Experiments find that Rb2SiH6 (Fm-3m, Z = 4, powder X-ray diffraction) has a cell volume V of 542.8 Å³.
Experiment gives C5H5Cl (P21, 44 atoms per cell, 150 K, diffraction) a cell volume V of 454.7 Å³.
Experiments find that Na2FeCuF7 (C2/c, Z = 8, 293 K, diffraction) has a cell volume V of 1119 Å³.
Experiment gives ZrSi (Cmcm, 8 atoms per cell, diffraction) a cell volume V of 139.9 Å³.